DFT results

Ga2PAs in P3m1 was studied in MACE-MPA-0 (machine-learned potential), where its volume equals 22.3 Å³ per atom.
Within r2SCAN, tetragonal LaCuBiSb in P4/nmm is found to have a volume of 26.1 Å³ per atom.
tetragonal Na$_4$GeO$_4$ (sodium orthogermanate) in I-4 was studied in r2SCAN, where its volume equals 17.5 Å³ per atom.
KBaRu₄Ge₄ in F222, No. 22 was studied in r2SCAN, where its volume equals 21.4 Å³ per atom.
Within rev-vdW-DF2, tetragonal ThPtSi in I4$_1$md is found to have a volume of 21.2 Å³ per atom.
Within PET-OMat-S (machine-learned potential), rhombohedral ZrVWC$_2$ in R3m is found to have a volume of 12.3 Å³ per atom.
Within r2SCAN+U, tetragonal RbCuMnF$_6$ in P-4m2 is found to have a volume of 14.0 Å³ per atom.
When unstrained IrO2 (P42/mnm) is measured, the volume is 10.68 Å³/atom (diffraction). Within LDA, tetragonal IrO$_2$ (iridium oxide) in P4$_2$/mnm (biaxially strained by +1.6% in the (001) plane) is found to have a volume of 10.5 Å³ per atom.
Within r2SCAN, trigonal Ca$_2$RhH$_6$ in P-3m1 is found to have a volume of 10.3 Å³ per atom.
Within r2SCAN, rhombohedral Na$_3$SiS$_3$F in R3m is found to have a volume of 20.0 Å³ per atom.
Within r2SCAN, tetragonal PtCu in P4/mmm is found to have a volume of 13.5 Å³ per atom.
Measurements on CuScO2 (P63/mmc) find a volume of 12.78 Å³/atom (11 K, diffraction). rhombohedral CuScO$_2$ (copper scandium oxide) in R-3m was studied in LDA, where its volume equals 10.1 Å³ per atom.
When unstrained Mg2Si (Fm-3m) is measured, the volume is 21.34 Å³/atom (diffraction). Within r2SCAN, cubic Mg$_2$Si (magnesium silicide) in Fm-3m (biaxially strained by +0.5% in the (110) plane) is found to have a volume of 21.3 Å³ per atom.
Within r2SCAN+rVV10, rhombohedral SrGa$_2$As$_2$ in R-3m is found to have a volume of 24.1 Å³ per atom.
trigonal Sr$_2$ThSn$_2$As$_4$ in P-3m1 was studied in r2SCAN+rVV10, where its volume equals 28.3 Å³ per atom.
Within r2SCAN, NaMn3ZnAs3 in R-3m is found to have a volume of 19.4 Å³ per atom.
Within r2SCAN+D4, monoclinic Sc$_2$(CN$_2$)$_3$ (scandium carbodiimide) in C2/m is found to have a volume of 13.3 Å³ per atom.
NaNi3O6 in C2/m was studied in r2SCAN+U, where its volume equals 11.5 Å³ per atom.
When WB2 (P6/mmm) is measured, the volume is 8.03 Å³/atom (diffraction). orthorhombic WB$_2$ (tungsten diboride) in Pmmn was studied in r2SCAN, where its volume equals 9.5 Å³ per atom.
Within r2SCAN+rVV10, monoclinic S$_3$O$_8$ in Cm is found to have a volume of 14.8 Å³ per atom.
hexagonal Re$_3$Co in P6$_3$/mmc was studied in r2SCAN, where its volume equals 13.5 Å³ per atom.
tetragonal Er$_2$Ni$_2$In in P4/mbm was studied in r2SCAN, where its volume equals 19.1 Å³ per atom.
Rb2W2NCl5 in P4/mmm was studied in r2SCAN+U+rVV10, where its volume equals 22.9 Å³ per atom.
Within r2SCAN, tetragonal V$_5$Sb$_4$ in I4/m (nonmagnetic calculation) is found to have a volume of 18.6 Å³ per atom.